Simulation summary

In0.1875Al0.75Ga0.0625P/GaAs heterostructure, strained to GaAs (001) by HSE06 + SOC -> conduction band offset ΔE_c (positive if lower in In0.1875Al0.75Ga0.0625P) 0.125 eV, valence band offset ΔE_v (positive if lower in GaAs) -0.820 eV, calculated band gap E_g of In0.1875Al0.75Ga0.0625P 1.999 eV, calculated band gap E_g of GaAs 1.304 eV
La2ScPt3Sn4 [P-4m2] by r2SCAN -> reflectivity for light of wavelength 450 nm 47 %, reflectivity for light of wavelength 550 nm 46 %, reflectivity for light of wavelength 633 nm 47 %, reflectivity for light of wavelength 650 nm 48 %
ZrW2O8 [P213] by r2SCAN -> single-crystal elastic constant C11 155 GPa, single-crystal elastic constant C12 72.1 GPa, single-crystal elastic constant C44 27.5 GPa; vs observed: C11 = 128.4 GPa (alpha, cubic, 300 K, resonant ultrasound), C12 = 75.5 GPa (0 K, resonant ultrasound), C44 = 29.4 GPa (0 K, resonant ultrasound)
amorphous Si2N2O, Bi_Si center, arithmetic mean over sites by HSE06 (remark: this method failed its lab check in oxides; a learned potential made the glass; only 2 of 6 sites gave a value) -> effective Hubbard U in charge state -1 3.82 eV
Ti5CrSe6 [P-31m] by LDA -> N(E) within ~0.4 eV of E_F 0.828 states/eV per atom, near-E_F spin polarization 11.99 %, maximum local spin moment 1.846 μ_B
Ca2Si3O8 [C2/m] by HSE06+BSE -> reflectance at 589 nm 8.625 %, real part of the complex refractive index at 589 nm 1.832
MoMnIr2 [P4/mmm] by r2SCAN -> Mo 4d partial density of states at the Fermi level per eV per Mo atom 0.63, Mn 3d partial density of states at the Fermi level per eV per Mn atom 0.55, Ir 5d partial density of states at the Fermi level per eV per Ir atom 0.51
Zr2CN [P4/mmm] by r2SCAN -> per cent change in a-axis length for a unit-cell volume change of 1 per cent 0.33, linear strain along c (%) per 1% increase in volume 0.33
TaNiRu [Cm] by r2SCAN -> bulk elastic modulus 257 GPa
ScGaSn2 [P4/mmm] by r2SCAN -> EFG tensor eigenvalue V_zz for Sc 0.05 ×10²¹ V/m², EFG asymmetry parameter η at the Sc site 0.00, modulus of the scandium nuclear quadrupole coupling e²Qq/h 0.274 MHz, max. NQR freq. (Sc) 0.059 MHz, EFG tensor eigenvalue V_zz for Ga 5.70 ×10²¹ V/m², EFG asymmetry parameter η at the Ga site 0.00
Zn2MnI6 [C2/m] by HSE06 -> maximum magnitude of the atomic-sphere moment μ(Mn) 4.60 μ_B
ordered Sn0.25Ge0.75O2 [Immm], mobile holes (h⁺) by PBEsol on HSE06 bands -> conductivity effective mass along a at 300 K 1.9 m0, conductivity effective mass m*_b (300 K) 1.3 m0, conductivity effective mass along the c axis at 300 K 1.2 m0
AgVO3·H2O [Pnma] by r2SCAN+rVV10 -> m*_h,b 11 m0, hole effective mass along [100] 15 m0, m_h* along c 25 m0
CaFeCoGe2 [I-4m2] by r2SCAN -> Neel temperature 465 K, T_ord (mean field) 838 K, paramagnetic Curie–Weiss temperature -1050 K, magnon bandwidth W 385 meV, fastest spin-wave speed 43 km s⁻¹
Hg3Zn3Se3STe2 [Cm] by LDA (remark: doubtful: it includes the strain energy of another functional's geometry) -> ΔH_f -0.35 eV/atom
Fr6H2BrCl3 [Cm], under biaxial strain of +3% in the (100) plane by PET-MAD-S 1.6 (machine-learned potential) -> cell volume per atom 42.0 Å³ per atom
Sc6Ru5Ir [Immm] by r2SCAN -> interband ε_2 averaged over 800–2500 nm 7.1
TlBiI4 [C2/c] by r2SCAN+rVV10 -> I 5p orbital occupancy per atom 5.2, occupied I 5p band centre relative to the VBM -1.69 eV
CsCaHgBr5 [C2/c] by r2SCAN+rVV10 -> energy above the hull (EAH) 48 meV/atom, cohesive energy 2.96 eV/atom, mass density 4.35 g/cm3, formation enthalpy with spin-orbit coupling -1.563 eV/atom
Y6NiTe5 [C2/m] by r2SCAN+rVV10 -> DOS(E_F) 0.27 per eV per atom
TaS3 [C2/m] by r2SCAN+rVV10 -> calculated monolayer band gap 0.00 eV
Sc4RhPd2Au [R-3m] by r2SCAN -> unscreened Drude plasma energy 5.60 eV, unscreened plasma energy (minimum over polarisation directions) 5.45 eV, lowest plasmon frequency 11.35 eV, localised surface plasmon Q factor (−ε_1/ε_2) for 633 nm light 0.54, solar-weighted absorptance of an optically thick sample 38 %, VLT (10 nm film) 51 %
NpPuS3 [Pnma] by r2SCAN -> Np 6d partial density of states at the Fermi level per eV per Np atom 0.008, Np 5f partial density of states at the Fermi level per eV per Np atom 0.15, Pu 6d partial density of states at the Fermi level per eV per Pu atom 0.008, Pu 5f partial density of states at the Fermi level per eV per Pu atom 0.076, S 3p partial density of states at the Fermi level per eV per S atom 0.017
AgCd [Pm-3m], under biaxial strain of +2.25% in the (001) plane by PET-OMat-S (machine-learned potential) (remark: without LO-TO splitting) -> ω_max(Γ) 122 1/cm
MgF2(100) grown on RbLaSe2(10-14) by r2SCAN+rVV10 -> ideal work of separation 0.651 J/m2, smallest cross-interface atomic separation 2.43 Å, interfacial dipole 1.17 eV
BiInBr6 [C2] by r2SCAN + SOC -> spin-splitting energy ΔE (VB) 58 meV, magnitude of the conduction-band spin splitting 360 meV
FeGa2(PO4)3 [C2], at 300 K by r2SCAN+U -> v_median of heat-carrying phonons 2.6 km s⁻¹
Mg2SnPbS2Se2 [Cm], ε_[001] = +2%, uniaxial by r2SCAN -> longest Pb–X distance (X = first-shell neighbor) 3.249 Å, mean lateral strain ε_lat -0.553 %
LaMg2Ag [Cmcm] by r2SCAN (remark: metallic, and in good metals electrons carry most of the heat) -> bulk/shear modulus ratio 2.00, longitudinal speed of sound 4.05 km s⁻¹, transverse sound velocity 2.22 km s⁻¹, mean sound speed 2.47 km s⁻¹, Debye temperature θ_D 251 K, minimum lattice thermal conductivity 0.55 W/m·K
HfAuAl(11-20) slab [P-6m2], 6.6 Å slab by MS1 -> electron work function 4.45 eV
Li2HfI6 [R-3] by r2SCAN+rVV10 -> modulus of the hafnium nuclear quadrupole coupling e²Qq/h 96.1 MHz, max. NQR freq. (Hf) 20.6 MHz, EFG tensor eigenvalue V_zz for I 20.1 ×10²¹ V/m², EFG asymmetry parameter η at the I site 0.04, modulus of the iodine nuclear quadrupole coupling e²Qq/h 334 MHz, max. NQR freq. (I) 100 MHz
AgMg2AlSe4 [I-42m], N_Se center, defect formation energy minimized over growth conditions by r2SCAN+rVV10 with HSE06 band edges (remark: further charges may be stable) -> formation energy for E_F in the middle of the band gap 2.56 eV